We ran HSE on F20 Ge1 Mg1 Zn8 in Cm, No. 8 and found that its formation energy from the elements is -2.5 eV/atom. We ran r²SCAN on Al3 V2 in C2/m, No. 12 and found that its 44 component of the elastic stiffness tensor in Voigt notation is 152 GPa, its 55 component of the elastic stiffness tensor in Voigt notation is 107 GPa, its 66 component of the elastic stiffness tensor in Voigt notation is 132 GPa, its 15 component of the elastic stiffness tensor in Voigt notation is 18.0 GPa, its 25 component of the elastic stiffness tensor in Voigt notation is -8.0 GPa and its 35 component of the elastic stiffness tensor in Voigt notation is -12.3 GPa. We ran r²SCAN on Cu1 Hf2 Zr1 in P4/mmm, No. 123 and found that its shear modulus G is 51.8 GPa, its Young's modulus E is 135 GPa, its transverse contraction ratio is 0.30, its crystal density is 10.8 g/cm³, its inverse volume compressibility is 115 GPa and its universal anisotropic index is 0.33. When Ca2Rh3O8 in C2/m is calculated with r²SCAN, the Rh 4d orbital occupancy per atom is 7.0, the barycentre of the filled part of the Rh 4d band referenced to the valence band edge E_v is -3.18 eV, the O 2p orbital occupancy per atom is 4.9 and the barycentre of the filled part of the O 2p band referenced to the valence band edge E_v is -3.72 eV. When Mg1 Ni2 O6 Te1 in P2_1/c, No. 14 is calculated with r2SCAN+U and HSE06, the highest longitudinal-optic (LO) polar mode frequency is 809 cm⁻¹. We ran r²SCAN on TaSi2 on Si(001), with segregated Pt and found that its specific interfacial energy is 1.18 J m-2. We ran r2SCAN+U on CoInF5 in C2/c and found that its mean phonon frequency ⟨ω⟩ for Co atoms is 229 cm⁻¹, its mean phonon frequency ⟨ω⟩ for In atoms is 179 cm⁻¹ and its mean phonon frequency ⟨ω⟩ for F atoms is 283 cm⁻¹. We ran r2SCAN+rVV10 with HSE06 band edges on tin at the arsenic position (Sn_As) in As3 Ge1 Si2 in C2/m, No. 12 (4i site at (0.34, 0, 0.95), under the growth conditions most favorable for the defect) and found that its ΔE_f(q = 0) with the Fermi energy at the VBM is 1.35 eV and its ΔE_f(q = -1) with the Fermi energy at the VBM is 1.41 eV. We ran GGA-PBEsol on ZrO2 in P42/nmc (+1% uniaxial strain along [100]) and found that its lowest zone-center optical phonon frequency (negative if imaginary) is 90.79 cm⁻¹, its mean phonon thermal conductivity κ_ph at a temperature of 300 K is 5.137 W/m-K, its lattice thermal conductivity perpendicular to the c axis at 300 K is 5.743 W/m-K, its c-axis component of the lattice thermal conductivity tensor at 300 K is 3.925 W/m-K and its mean phonon thermal conductivity κ_ph at 300 K, excluding phonon-isotope scattering is 5.154 W/m-K. In the lab, unstrained ZrO2 (tetragonal, P42/nmc) shows a thermal conductivity of 2.5 W/(m K) (ceramic, 293 K, Y2O3-stabilised (Y-TZP)). When C12H20MnN6O8S2 in C2/m is calculated with r2SCAN+rVV10, the V/N is 10 Å^3/atom. When C13H18N2O4 in Cc, No. 9 is calculated with r2SCAN+rVV10, the 11 component of the elastic stiffness tensor in Voigt notation is 11.8 GPa, the 12 component of the elastic stiffness tensor in Voigt notation is 9.0 GPa, the 13 component of the elastic stiffness tensor in Voigt notation is 11.4 GPa, the 22 component of the elastic stiffness tensor in Voigt notation is 24.1 GPa, the 23 component of the elastic stiffness tensor in Voigt notation is 9.0 GPa and the 33 component of the elastic stiffness tensor in Voigt notation is 29.5 GPa. When As1 F5 Zn1 in C2/c, No. 15 is calculated with r2SCAN shifted to the HSE06 gap, the energy at which direct absorption first reaches 1 per micrometre is 6.56 eV, the calculated offset of the absorption onset above the band gap is 0.03 eV, the energy at which direct absorption first reaches 10 per micrometre is 6.64 eV, the direct-transition absorption coefficient α(589 nm) is 0.00 per μm and the ideal solar cell efficiency for a 0.5 μm thick absorber with direct absorption only is 0.0 %. When Y2Ru2B2C in C2/m is calculated with r²SCAN, the Y-4d N(E_F) per eV per Y atom is 0.47, the Ru-4d N(E_F) per eV per Ru atom is 0.44, the B-2p N(E_F) per eV per B atom is 0.16 and the C-2p N(E_F) per eV per C atom is 0.14. When N1 W2 in P6_3/mmc, No. 194 (under biaxial strain of -0.8% in the (0001) plane) is calculated with HSE, the lowest zone-center optical phonon frequency (negative if imaginary) is 54.72 cm⁻¹. When electrons in calcite-type ScBO3 in R-3c is calculated with r2SCAN with spin–orbit coupling, the Seebeck coefficient (1e+18 cm⁻³ doping, 900 K) is -792 μV/K, the Seebeck coefficient (1e+19 cm⁻³ doping, 900 K) is -593 μV/K, the Seebeck coefficient (1e+20 cm⁻³ doping, 900 K) is -396 μV/K and the Seebeck coefficient (1e+21 cm⁻³ doping, 900 K) is -206 μV/K. We ran GGA-PBEsol on Sb2O3 in Pccn (-2.25% uniaxial strain along [001], other dimensions held) and found that its calculated lowest direct band-gap energy E_dir is 1.766 eV. When unstrained Sb2O3 (Pccn) is measured, the band gap is 3.32 eV (powder, UV-Vis diffuse reflectance). We ran r2SCAN with the coupling to phonons on Pd5InP in P4/mmm and found that its r2SCAN Sommerfeld coefficient is 2.78 mJ/(mol K²). We ran r2SCAN+rVV10 shifted to the HSE06 gap on C3H13Cl2N3OPt in P-1, No. 2 and found that its energy at which direct absorption first reaches 1 per micrometre is 4.81 eV, its calculated offset of the absorption onset above the band gap is 1.40 eV, its energy at which direct absorption first reaches 10 per micrometre is 5.33 eV, its direct-transition absorption coefficient α(589 nm) is 0.00 per μm and its ideal solar cell efficiency for a 0.5 μm thick absorber with direct absorption only is 0.0 %. We ran r²SCAN on CoNiAl2 in P4/mmm and found that its V_zz(Co) is 0.70 ×10²¹ V/m², its Co quadrupolar asymmetry parameter η_Q is 0.00, its size of the Co NMR quadrupolar coupling C_Q is 7.15 MHz, its highest NQR transition frequency for Co is 1.53 MHz, its V_zz(Ni) is -0.61 ×10²¹ V/m² and its Ni quadrupolar asymmetry parameter η_Q is 0.00. When Cu3 Mg2 Zn1 in P6_3/mmc, No. 194 is calculated with r²SCAN, the DOS at the Fermi level is 0.34 per eV per atom. We ran r²SCAN on BaSr3Ca9 in Cc and found that its E_coh per atom is 1.95 eV/atom and its crystal density is 2.02 g/cm³. We ran r2SCAN with HSE06 band edges on Cl on S's site in pyrite-type RuS2 in Pa-3 and found that its emission linewidth at 300 K for hole capture by the 0 charge state is 0.25 eV. We ran HSE on Al1 As1 O4 in I-4, No. 82 (under biaxial strain of +3% in the (001) plane, other dimensions fixed) and found that its calculated lowest direct band-gap energy E_dir is 6.349 eV, its strain energy is 3.471 meV/atom and its average in-plane normal stress (+ tensile, − compressive) is 1.382 GPa. When Bi3 Ga3 Sc10 in P-62m, No. 189 is calculated with HSE, the mean density of states in a window of roughly ±0.4 eV centred on E_F is 0.492 states/eV per atom. When n-type carriers in ordered Cd0.5Zn0.5O in Pmn2_1, No. 31 is calculated with r2SCAN with spin–orbit coupling (remark: The undoped crystal's own electrons and holes change the coefficient by 10 μV/K or more up to 10¹⁸ per cm³ at 600 K and up to 10¹⁹ at 900 K, and the second set's often at heavier doping and lower temperature too. Those values hang on the gap, and on giving electrons and holes the same relaxation time. r2SCAN usually makes a gap too narrow. HSE06 gives these bands a gap of 1.47 eV), the maximum power factor divided by relaxation time at 300 K is 1.1 ×10¹⁰ W/(m K² s), the maximum power factor divided by relaxation time at 600 K is 3.3 ×10¹⁰ W/(m K² s) and the maximum power factor divided by relaxation time at 900 K is 6.4 ×10¹⁰ W/(m K² s). We ran r2SCAN+rVV10 on Au1 Cs1 P1 S2 Se1 in C2/m, No. 12 (600 K) and found that its κ_ph ∥ a is 0.50 W/m-K, its b-direction phonon thermal conductivity k_ph is 0.47 W/m-K and its LTC along the c-axis is 0.98 W/m-K. When Bi1 Sb2 Te4 in R-3m, No. 166 is calculated with r2SCAN+rVV10, the lowest zone-center optical phonon frequency (negative if imaginary) is 38.17 cm⁻¹. We ran r²SCAN on ordered Zr0.5Ti1.5N in Imma, No. 74 (at 4 GPa) and found that its lowest zone-center optical phonon frequency (negative if imaginary) is 66.13 cm⁻¹. When Co1 Si2 V2 in P4/mbm, No. 127 is calculated with r²SCAN (remark: doubtful: two programs disagree under PBEsol), the imaginary refractive index (589 nm) is 3.067. We ran r2SCAN+rVV10 on C14H28Co3N6O20P4 in P-1, No. 2 and found that its 44 component of the elastic stiffness tensor in Voigt notation is 9.3 GPa, its 55 component of the elastic stiffness tensor in Voigt notation is 11.7 GPa, its 66 component of the elastic stiffness tensor in Voigt notation is 16.1 GPa, its 14 component of the elastic stiffness tensor in Voigt notation is 0.7 GPa, its 15 component of the elastic stiffness tensor in Voigt notation is 7.8 GPa and its 16 component of the elastic stiffness tensor in Voigt notation is -0.7 GPa. We ran r2SCAN+rVV10 on Ag2 K1 Rb3 Sb2 in Pm, No. 6 and found that its avg. Bader charge (Rb) is 0.72 e, its avg. Bader charge (K) is 0.75 e, its avg. Bader charge (Ag) is -0.34 e and its avg. Bader charge (Sb) is -1.12 e. We ran PBE0 on Si on Sc's site next to a vacancy of O in cubic Sc2O3 in Ia-3 and found that its association energy (positive means attraction) for (Si_Sc-V_O)³⁺ formed from Si_Sc⁺ + V_O²⁺ is 0.68 eV, its association energy (positive means attraction) for (Si_Sc-V_O)²⁺ formed from Si_Sc⁺ + V_O⁺ is 0.41 eV, its association energy (positive means attraction) for (Si_Sc-V_O)⁺ formed from Si_Sc⁺ + V_O⁰ is 0.51 eV and its association energy (positive means attraction) for (Si_Sc-V_O)⁻ formed from Si_Sc⁻ + V_O⁰ is 1.15 eV.